Y₃GaOS [P2₁/m] / DFT-r2SCAN / modulus of rigidity: 42.0 GPa / Young's modulus of elasticity: 104 GPa / Poisson's ratio: 0.24 / mass density: 4.64 g/cm3 / K: 65.7 GPa / A_U: 0.58
IrPS [P2₁3], iridium-site vacancy (VIr) / r2SCAN with HSE06 band edges (remark: further charges may be stable) / E(0/−) - E_VBM: 1.45 eV / E_CBM - E(0/−): 1.26 eV / E(−/2−) - E_VBM: 1.82 eV / E_CBM - E(−/2−): 0.89 eV / E(2−/3−) - E_VBM: 2.10 eV / E_CBM - E(2−/3−): 0.62 eV
La₂Pd₃Ga₄Si [P4̄m2] / DFT-r2SCAN / CIELAB lightness: 79 / a* value: 0.00 / color parameter b*: 5 / colour coordinate C* (CIELAB): 5
Ca8Au3As2 [Cmmm] / DFT-r2SCAN / CIELAB lightness: 59 / a* value: 10 / color parameter b*: 2 / colour coordinate C* (CIELAB): 11
CaCuPt₂O₆ [Cmmm], temperature: 300, mass of: Ca, mass: 209.0 / Boltzmann equation in the hybrid HSE06, with Ca's mass set to 209 (remark: without scattering by spins) / κ_L along b at 300 K (BTE, HSE06, one element's mass modified): 23.63 W/mK / c-axis lattice thermal conductivity κ_l at T = 300 K from Boltzmann transport with the HSE06 hybrid functional and a modified mass for one element: 55.91 W/mK
InP (indium phosphide), tin-hydrogen pair (Sn_{In}–Hᵢ) / DFT-HSE06 / binding energy ((Sn_{In}-Hᵢ)[2+] formed from Sn_{In}[+] + Hᵢ[+], positive if bound): -0.29 eV / binding energy ((Sn_{In}-Hᵢ)[0] formed from Sn_{In}[+] + Hᵢ[−], positive if bound): 0.86 eV
LuAu₂ [P6/mmm], +3.6% axial strain in the [0001] direction / DFT-r2SCAN (remark: without LO-TO splitting) / highest optical phonon frequency at Γ: 157 cm-1
I41/a BaWO4(001) on Pm-3m PbTiO3(100) / r2SCAN+rVV10 with HSE06 band edges / barrier height for holes going from BaWO₄ to PbTiO₃: -2.17 eV / barrier height for electrons going from PbTiO₃ to BaWO₄: 1.34 eV
high-pressure clinoenstatite (magnesium metasilicate) [C2/c], oxygen interstitial (Oᵢ) / r2SCAN with HSE06 band edges / 0–0 transition energy for electron capture starting from charge state -1: 3.63 eV / lattice relaxation energy for electron capture by the -1 charge state: 1.65 eV / PL band maximum ħω_max for radiative capture of a CBM electron in charge state -1: 1.98 eV / spectral width of the emission at T = 300 K (e⁻ capture, initial q = -1): 0.91 eV
AlTaO₄ (aluminum tantalate) [I4₁md], oxygen interstitial (Oᵢ), in the growth limit that most favours this defect / r2SCAN with HSE06 band edges (remark: further charges may be stable) / formation energy with the Fermi level at midgap: 3.49 eV
Cs₃WF₆ [P4/mnc] / r2SCAN+U / mean W spin magnetic moment including the spin polarization it induces: 3 Bohr magnetons
MgZr2Ir9 [P4/mmm] / DFT-r2SCAN / electronic density of states N(E_F) with SO coupling: 0.92 per eV per atom / cohesive energy including spin-orbit coupling: 6.43 eV atom⁻¹
CaRh2Si2 [I4/mmm], (103) surface / DFT-r2SCAN / surface energy σ: 1.44 J m⁻²
VB3 [C2/m] / DFT-r2SCAN / DOS(E_F): 0.18 per eV per atom
CuAu-type In₀.₅Ga₀.₅As, carbon-zinc pair (CAs–ZnGa), long-range-ordered alloy / DFT-HSE06 (remark: shallow levels aren't counted) / charge state with the lowest formation energy at every E_F in the gap: -2 e
Gd₃MnAlS₇ (123̄0) [P6₃], top layer 2 S, then S, from the bulk band edges / DFT-HSE06 / surface ionization potential: 6.61 eV
ordered In₀.₈Ga₀.₂N [Imm2] / PET-OMAD-S+D3(BJ) (machine-learned potential) / min. optical phonon freq. at Γ (imag. as negative): 74.30 cm-1 / average κ_L at 300 K: 49.01 W/mK / mean phonon thermal conductivity κ_ph at 300 K, excluding phonon-isotope scattering: 49.70 W/mK [measured: In0.8Ga0.2N (alloy, P63mc): thermal conductivity = 5.3 W/(m K) (film, 723 nm, 295 K, time-domain thermoreflectance)]
layered lithium chromium oxide / r2SCAN+U (remark: without LO-TO splitting) / highest optical phonon frequency at Γ: 597 cm-1 [measured: highest zone-centre phonon = 589 cm⁻¹ (powder, Raman scattering at ambient conditions)]
Mg2HfVO6 [P1] / r2SCAN+U shifted to the HSE06 gap / photon energy at which the direct absorption coefficient reaches 1 μm⁻¹: 2.96 eV / theoretical onset–gap separation (E_onset − E_gap): 0.05 eV / photon energy at which the direct absorption coefficient reaches 10 μm⁻¹: 4.79 eV / direct absorption coefficient at 589 nm: 0.00 per μm / ideal solar conversion efficiency of a 0.5 micron thick PV cell without phonon-assisted absorption: 4.1 %
chalcostibite-type copper antimony diselenide / r2SCAN+rVV10 / E_hull: 0.0 meV per atom / atomisation energy per atom: 3.33 eV atom⁻¹ / mass density: 6.06 g/cm3 / energy of formation including the spin-orbit interaction: -0.241 eV atom⁻¹ [measured: formation enthalpy = -98.4 kJ/mol (at 298 K, by electromotive force measurements)]
RbCaPS₄ [P2₁/m] / r2SCAN+rVV10 / Ca quadrupolar coupling magnitude: 1.65 MHz / highest-frequency Ca NQR line: 0.331 MHz / electric field gradient (EFG) V_zz at phosphorus nuclei: 0.21 ×10²¹ V/m² / EFG asymmetry parameter η at the P site: 0.13
NaLiZrF₆ [P312] / PET-OMat-S (machine-learned potential) / bulk modulus B_0: 49 GPa
Er₇Ni₂Te₂ [Imm2] / DFT-r2SCAN / absorption cross section per particle volume (C_abs/V) for a small sphere immersed in water, 400 to 700 nm: 19 μm²/μm³ / absorption cross section per particle volume (C_abs/V) for a small sphere immersed in water, 700 to 1350 nm: 6.7 μm²/μm³
CsAlTe₂ [C2/c], temperature: 300 / DFT-r2SCAN / maximum directional lattice thermal conductivity at 300 K from the Boltzmann transport equation with r2SCAN: 0.55 W/mK / isotopically pure average lattice thermal conductivity at 300 K (r2SCAN, BTE): 0.45 W/mK / four-phonon contribution to the total scattering rate of heat-carrying phonons at 300 K (BTE, r2SCAN): 16.7 % / cutoff MFP giving half of the total lattice thermal conductivity at 300 K by the BTE with the r2SCAN meta-GGA: 17.2 nm / lattice thermal conductivity κ_a at 300 K from r2SCAN BTE calculations: 0.55 W/mK / κ_lat,b (300 K, BTE, r2SCAN): 0.54 W/mK
K₅O₂Cl₂ [C2/m] / DFT-HSE06 / theoretical VBM–CBM gap: 0.00 eV
Ag₈InGa₂ [C2/m] / DFT-r2SCAN / ε′(633 nm): -18 / imaginary part of the dielectric constant at a wavelength of 633 nm: 14
AlVO3 [C2/m], spins up-up-down / DFT-r2SCAN / total magnetic moment per atom: 0.13 Bohr magnetons per atom
NaNb₆Se₈ [I4̄2m], double counting: fixed, bands: r2scan, kelvin: 600 / r2SCAN+DMFT at 600 K with a fixed double counting / magnetic-ion contribution to the states at the poorer edge of the DMFT gap (0 if there is no gap or a wide band sets it): 0.00 %
Ca₂LaHfAs₄ [P2/m] / r2SCAN+rVV10 / elastic constant C44: 48.4 GPa / elastic constant C55: 45.4 GPa / elastic constant C66: 33.7 GPa / elastic constant C15: -16.5 GPa / elastic constant C25: 19.1 GPa / elastic constant C35: -0.8 GPa
La₃AlSe₂ [Immm] / r2SCAN+rVV10 (remark: metallic, and in good metals electrons carry most of the heat) / Pugh's ratio B/G: 1.83 / longitudinal wave speed c_L: 4.35 km/s / transverse elastic wave velocity v_t: 2.45 km/s / average sound velocity: 2.72 km/s / θ_D: 262 K / κ_L,min: 0.54 W/mK
Pd₆Pt₃Zn [P2₁/m] / DFT-r2SCAN / electronic density of states N(E_F) with SO coupling: 1.26 per eV per atom
SrCa2Bi2 [P-3m1] / r2SCAN+rVV10 / rms displacement of Sr along c at 298 K: 0.117 Å / root-mean-square displacement of strontium perpendicular to the c axis at 298 K: 0.126 Å / rms displacement of Ca along c at 298 K: 0.132 Å / root-mean-square displacement of calcium perpendicular to the c axis at 298 K: 0.117 Å / rms displacement of Bi along c at 298 K: 0.123 Å / root-mean-square displacement of bismuth perpendicular to the c axis at 298 K: 0.110 Å